Task: estimate the r2SCAN result for monoclinic In2Nb2Ti3 (No. 12).
Answer: net magnetic moment μ 0.08 μB/atom

Task: estimate the r2SCAN result for HoVO4 (I41/amd).
Answer: isotropic shear modulus 56.1 GPa, E_iso 149 GPa, isotropic Poisson's ratio 0.331, C11 270 GPa, C12 52.8 GPa and C13 92.1 GPa
As measured, it has a C11 of 246.4 GPa.

Q: What does r2SCAN+U give for orthorhombic Co3O12P3Sr (No. 74)?
A: The bulk modulus B_0 is 117 GPa.

Q: What does rev-vdW-DF2 give for trigonal MoReS6Sn (No. 156)?
A: The formation energy from the elements is -0.44 eV per atom.

Q: What does r2SCAN+rVV10 with HSE06 band edges give for CdTe(100) (F-43m) on top of Te(10-10) (P3_121) (remark: this method missed its lab check)?
A: The valence-band offset (CdTe minus Te) is -0.12 eV and the conduction-band offset (CdTe minus Te) is 0.76 eV.
Experimentally, the interface of Te with CdTe has a valence band offset of 0.63 eV (Te's edge is the higher, film, 8 nm Te on 2.4 um CdTe, XPS/UPS core-level).

Q: What does r2SCAN+rVV10 give for TlAmS2 (R-3m)?
A: The Im ε_inter at ħω = 3 eV is 3.8 and the Im ε_inter at ħω = 5 eV is 10.

Q: What does r2SCAN give for rhombohedral LuO6Sc3 (No. 146) (lattice fixed to that of LaSc3O6)?
A: The total (electronic + ionic) dielectric constant is 21.9.

Q: What does HSE06 give for H in an interstitial position in cubic BN (remark: shallow levels aren't counted)?
A: The highest stable charge state q_max is 1 e and the most negative stable charge state is -1 e.

Task: estimate the r2SCAN result for hexagonal Ga3Ni2Y (No. 191).
Answer: shear modulus 75.7 GPa, Young modulus 189 GPa, Poisson ratio 0.25, density ρ 7.48 g/cm³, bulk modulus B 126 GPa and Ranganathan–Ostoja-Starzewski anisotropy index 0.06

Task: estimate the r2SCAN+rVV10 result for the interface between Ag(111) and N-terminated TaN(11−21) (ε-TaN type).
Answer: work of interfacial separation per unit area 1.69 J/m2, W_ad (capped at 2γ_metal) 1.69 J/m2, contact angle 68.7 ° and interface distance d_int 1.95 Å

Task: estimate the PET-OMAD-S (machine-learned potential) result for hexagonal N2TaTi (No. 189).
Answer: lowest optical-branch frequency at the BZ center (negative for an imaginary mode) 154.6 cm-1

Q: What does r2SCAN+D3 give for hexagonal Al3Pd2Sm (No. 191)?
A: The formation energy from the elements is -0.90 eV per atom.

Q: What does r2SCAN with HSE06 band edges give for a vacant Ir site in cubic IrPS (No. 198) (at the allowed chemical potentials that minimize its formation energy) (remark: further charges may be stable)?
A: The formation energy at the VBM for charge state +3 is 1.18 eV, the formation energy at the VBM for charge state +2 is 1.70 eV, the formation energy at the VBM for charge state +1 is 2.41 eV, the formation energy at the VBM for charge state 0 is 3.30 eV, the formation energy at the VBM for charge state -1 is 4.75 eV and the formation energy at the VBM for charge state -2 is 6.57 eV.

Task: estimate the HSE06 result for Sc2ZrGaN (P4/mmm).
Answer: density of states N(E) averaged over approximately E_F ± 0.2 eV 0.390 states/eV per atom

Q: What does r2SCAN give for monoclinic InSe3V (No. 11)?
A: The maximum spin moment within an atomic sphere is 1.85 μ_B.

Task: estimate the r2SCAN result for tetragonal Bi3La4Te (No. 139).
Answer: net magnetic moment μ 0.00 μB/atom

Task: estimate the r2SCAN result for tetragonal Au4HfZn3 (No. 123).
Answer: Hf-site field-gradient asymmetry parameter 0.00

Task: estimate the r2SCAN result for amorphous W62Zn38 (remark: a learned potential made the glass; some cells are partly ordered).
Answer: specific electrical resistance at 300 K (Kubo-Greenwood) 186 μΩ cm

Task: estimate the r2SCAN+U+rVV10 result for orthorhombic Br2I2MnNa2 (No. 65).
Answer: V/N 30.5 Å^3/atom

Q: What does r2SCAN give for Ba4Zn3F14 (P-62m)?
A: The basal-plane hole effective mass is 35 m_0.

Task: estimate the r2SCAN result for monoclinic O2Sc (No. 12) (remark: doubtful).
Answer: hole eff. mass (directional harmonic avg.) 2.499 m_0

Q: What does PET-MAD-S 1.6 (machine-learned potential) give for tetragonal GeHfZn2 (No. 123)?
A: The V/N is 16.0 Å^3/atom.

Task: estimate the r2SCAN+rVV10 result for P6322 Ni3N(10-11) on P42/mnm SnO2(101).
Answer: shortest interfacial contact distance 1.81 Å and interface dipole barrier -1.40 eV

Q: What does r2SCAN give for orthorhombic AsHfTa (No. 62)?
A: The theoretical electronic band gap is 0.00 eV.

Task: estimate the r2SCAN+U+rVV10 result for rhombohedral Cl8Cs3K3Mn (No. 166).
Answer: energy above the ground-state hull 59 meV atom⁻¹ and density ρ 2.66 g/cm³

Q: What does r2SCAN give for rhombohedral CaHf2Zn9 (No. 166)?
A: The density of states at the Fermi level with spin-orbit coupling is 0.44 per eV per atom and the E_coh with spin-orbit coupling is 2.55 eV per atom.

Task: estimate the r2SCAN+U+rVV10 result for trigonal Cl6KNiTl (No. 163).
Answer: Curie-Weiss temperature θ_CW -0.84 K

Q: What does r2SCAN give for monoclinic AgAs2O6 (No. 12)?
A: The electron effective mass m* is 1.40 m_0.

Q: What does r2SCAN give for orthorhombic Co2Ga3Zr (No. 63)?
A: The electronic DOS at the Fermi energy is 0.49 per eV per atom.

Q: What does HSE06 give for monoclinic N8P4PbSn (No. 7)?
A: The theoretical electronic band gap is 3.75 eV.

Task: estimate the r2SCAN+U result for monoclinic MnO6Si2Sr (No. 15) (temperature: 600 K).
Answer: frequency below which phonons contribute 50% of κ_L 90 cm-1 and frequency below which phonons contribute 90% of κ_L 524 cm-1

Task: estimate the r2SCAN result for tetragonal NNbTi (No. 129).
Answer: C33 261.4 GPa, C44 53.90 GPa, isotropic Poisson ratio (VRH) 0.320, longitudinal acoustic velocity (polycrystalline average) 7.008 km s⁻¹, polycrystalline transverse sound velocity 3.603 km s⁻¹ and Debye temperature from elastic constants 510.9 K